{"compound": "SeZn", "system": "uniaxially strained by -1.6% along [001]", "method": "DFT (PBEsol)", "mean atomic volume [Å³/atom]": 22, "experiment": "unstrained SeZn (F-43m): volume = 22.55 Å³/atom (diffraction)"}
{"compound": "CaPtF6", "space_group": "R-3", "method": "r2SCAN+rVV10", "crystal density [g/cc]": 5.21, "decomposition energy ΔE_d (compound minus competing phases) [meV/atom]": -84, "atomization energy per atom [eV atom⁻¹]": 4.31, "experiment": "density = 4.86 g/cm³ (LiSbF6 type, powder)"}
{"compound": "Cs2Fe2O3Se", "space_group": "#186", "method": "DFT (r2SCAN)", "mean atomic volume [Å³/atom]": 24}
{"compound": "Bi3PtRhSb", "space_group": "#12", "system": "spin-restricted", "method": "DFT (r2SCAN)", "ΔE_f [eV atom⁻¹]": -0.2}
{"compound": "CaF2", "space_group": "#194", "method": "hybrid DFT (HSE06)", "computed minimum direct band gap [eV]": 8.19, "crystal density [g/cc]": 3.46, "decomposition energy ΔE_d (compound minus competing phases) [meV/atom]": 214, "experiment": "CaF2 (Fm-3m): smallest direct gap = 12.1 eV (far-UV reflectance), density = 3.179 g/cm³ (298 K, given as specific gravity)"}
{"compound": "BaSb", "space_group": "P-62m", "method": "r2SCAN+rVV10", "ΔE_f [eV atom⁻¹]": -1.2}
{"compound": "BaBr3Li", "space_group": "#40", "method": "r2SCAN+rVV10", "computed minimum direct band gap [eV]": 4.79}
{"compound": "Bi2MoO6", "space_group": "#42", "method": "hybrid DFT (HSE06)", "computed VBM–CBM gap [eV]": 3.3, "experiment": "Bi2MoO6 (aurivillius, Pca21): band gap = 2.7 eV"}